PET-OMAD-S (machine-learned potential) gives Mg2SeS in P4/mmm, No. 123 a transverse acoustic velocity v_T in polycrystalline form of 3.650 km/s and a Debye temperature from elastic wave velocities of 452.2 K.
PET-MAD-S 1.6 (machine-learned potential) predicts that Ti2VC3 in Immm, No. 71 has a transverse acoustic velocity v_T in polycrystalline form of 5.643 km/s and a Debye temperature from elastic wave velocities of 868.0 K.
PBEsol gives AlB2N2P in I-4m2, No. 119 a transverse acoustic velocity v_T in polycrystalline form of 7.218 km/s and a Debye temperature from elastic wave velocities of 1127 K.
PBEsol predicts that SrCaOsH6 in F-43m has a transverse acoustic velocity v_T in polycrystalline form of 2.588 km/s and a Debye temperature from elastic wave velocities of 383.3 K.
r²SCAN predicts that BGaP2 in R3m, No. 160 has a transverse acoustic velocity v_T in polycrystalline form of 4.761 km/s and a Debye temperature from elastic wave velocities of 623.5 K.
PET-OMAD-S (machine-learned potential) predicts that BaCaS2 in P4/mmm has a transverse acoustic velocity v_T in polycrystalline form of 2.889 km/s and a Debye temperature from elastic wave velocities of 315.5 K.
PBEsol gives RbAg3Cl4 in Pm-3m a transverse acoustic velocity v_T in polycrystalline form of 1.460 km/s and a Debye temperature from elastic wave velocities of 171.4 K.
PET-OMAD-S (machine-learned potential) gives ZrTiC2 in P4/mmm, No. 123 a transverse acoustic velocity v_T in polycrystalline form of 4.945 km/s and a Debye temperature from elastic wave velocities of 724.6 K.
PET-OMAD-S (machine-learned potential) predicts that CsRb3Br4 in Pm-3m has a transverse acoustic velocity v_T in polycrystalline form of 1.374 km/s and a Debye temperature from elastic wave velocities of 131.4 K.
PET-OMAD-S (machine-learned potential) predicts that Zn3CdTe4 in P-43m has a transverse acoustic velocity v_T in polycrystalline form of 1.942 km/s and a Debye temperature from elastic wave velocities of 209.0 K.
PBEsol gives Sc4Sb3P in Pm-3m, No. 221 a transverse acoustic velocity v_T in polycrystalline form of 2.881 km/s and a Debye temperature from elastic wave velocities of 335.8 K.
PBEsol gives Zn2STe in R3m (+1.5% biaxial strain in the (0001) plane) a transverse acoustic velocity v_T in polycrystalline form of 2.314 km/s and a Debye temperature from elastic wave velocities of 266.8 K.
PBEsol gives Ru4AlSi3 in Im-3m, No. 229 a transverse acoustic velocity v_T in polycrystalline form of 3.786 km/s and a Debye temperature from elastic wave velocities of 543.7 K.
PET-OMAD-S (machine-learned potential) predicts that CuAu-ordered InGaP2 in P-4m2, No. 115 has a transverse acoustic velocity v_T in polycrystalline form of 2.768 km/s and a Debye temperature from elastic wave velocities of 324.8 K.
PET-OMAD-S (machine-learned potential) predicts that Zr3NbC4 in Pm-3m has a transverse acoustic velocity v_T in polycrystalline form of 4.651 km/s and a Debye temperature from elastic wave velocities of 665.6 K.
LDA predicts that Al3As2Sb in I-4m2, No. 119 has a transverse acoustic velocity v_T in polycrystalline form of 3.019 km/s and a Debye temperature from elastic wave velocities of 345.6 K.
PBEsol gives In3GaP4 in P-4m2, No. 115 a transverse acoustic velocity v_T in polycrystalline form of 2.774 km/s and a Debye temperature from elastic wave velocities of 319.1 K.
PBE predicts that Na3AgBr4 in Pm-3m, No. 221 has a transverse acoustic velocity v_T in polycrystalline form of 1.671 km/s and a Debye temperature from elastic wave velocities of 186.2 K.
PBE predicts that TaW in Imma, No. 74 has a transverse acoustic velocity v_T in polycrystalline form of 2.251 km/s and a Debye temperature from elastic wave velocities of 292.0 K.
PET-OMAD-S (machine-learned potential) gives Cs3RbPd2C4 in Cm, No. 8 a transverse acoustic velocity v_T in polycrystalline form of 1.627 km/s and a Debye temperature from elastic wave velocities of 179.9 K.
PBEsol predicts that KNa3Br4 in Pm-3m has a transverse acoustic velocity v_T in polycrystalline form of 1.838 km/s and a Debye temperature from elastic wave velocities of 198.9 K.
PET-OMAD-S (machine-learned potential) predicts that Y3Mg2Tl in P-3m1, No. 164 has a transverse acoustic velocity v_T in polycrystalline form of 1.918 km/s and a Debye temperature from elastic wave velocities of 215.1 K.
PBEsol gives ScInN2 in P3m1, No. 156 ((0001) in-plane biaxial strain of +2.4%) a transverse acoustic velocity v_T in polycrystalline form of 2.603 km/s and a Debye temperature from elastic wave velocities of 354.7 K.
PBEsol gives Al4As3Sb in I-42m, No. 121 a transverse acoustic velocity v_T in polycrystalline form of 3.057 km/s and a Debye temperature from elastic wave velocities of 349.2 K.
PET-OMAD-S (machine-learned potential) gives K7NaS4 in P-43m a transverse acoustic velocity v_T in polycrystalline form of 2.290 km/s and a Debye temperature from elastic wave velocities of 240.7 K.
In experiments on unstrained Mg2Si (Fm-3m), the Debye temperature is 450 K (300 K). PBEsol predicts that magnesium silicide in Fm-3m, No. 225 (ε_[001] = -1.5%, uniaxial) has a transverse acoustic velocity v_T in polycrystalline form of 4.711 km/s and a Debye temperature from elastic wave velocities of 562.2 K.
Stillinger-Weber (force field) predicts that Zn6TeS2Se3 in C2, No. 5 has a transverse acoustic velocity v_T in polycrystalline form of 2.583 km/s and a Debye temperature from elastic wave velocities of 303.2 K.
PBEsol predicts that LaVBN in P4/nmm, No. 129 has a transverse acoustic velocity v_T in polycrystalline form of 3.235 km/s and a Debye temperature from elastic wave velocities of 449.1 K.
PBE gives Mg8Sn3Si in Pm-3m, No. 221 a transverse acoustic velocity v_T in polycrystalline form of 2.957 km/s and a Debye temperature from elastic wave velocities of 333.9 K.
When unstrained ZnS (F-43m) is measured, the transverse speed of sound is 2.776 km/s (295 K, Voigt-Reuss-Hill average of measured elastic constants). When unstrained ZnS (zincblende, F-43m) is measured, the Debye temperature is 315 K. PBEsol predicts that zinc-blende ZnS ((001) in-plane biaxial strain of +1.2%) has a transverse acoustic velocity v_T in polycrystalline form of 2.870 km/s and a Debye temperature from elastic wave velocities of 355.9 K.
PBEsol+D3(BJ) gives K8TeSe3 in Pm-3m, No. 221 a transverse acoustic velocity v_T in polycrystalline form of 1.832 km/s and a Debye temperature from elastic wave velocities of 185.1 K.
PBEsol predicts that RuOs3Al8 in Immm, No. 71 has a transverse acoustic velocity v_T in polycrystalline form of 4.032 km/s and a Debye temperature from elastic wave velocities of 553.3 K.